DFT results

nickeline (nickel arsenide) (P6₃/mmc, hexagonal), under uniaxial strain of -1.5% in the [0001] direction by optB88-vdW => mean atomic volume 15 Å3/atom; vs expt.: unstrained NiAs (P63/mmc): volume = 14.07 Å³/atom (diffraction)
PtNiFeTi (P4/mmm, tetragonal) by LDA => mean atomic volume 12 Å3/atom
beta-CuPd, +3% isotropic strain within the (110) plane by MEAM (force field) => mean atomic volume 13 Å3/atom; vs expt.: unstrained CuPd (Pm-3m): volume = 13.34 Å³/atom (diffraction)
RhLiGe (P4/nmm, tetragonal) by r2SCAN => mean atomic volume 17 Å3/atom
wurtzite indium arsenide by LDA => mean atomic volume 27 Å3/atom; vs expt.: InAs (F-43m): volume = 27.79 Å³/atom (diffraction)
B4 magnesium sulfide by PET-OMat-S (machine-learned potential) => mean atomic volume 23 Å3/atom; vs expt.: MgS (Fm-3m): volume = 17.61 Å³/atom (diffraction)
PdPrP (P6₃/mmc, hexagonal) by r2SCAN => mean atomic volume 21 Å3/atom
γ-TiAl (P4/mmm), 1 + 1 superlattice by r2SCAN => mean atomic volume 16 Å3/atom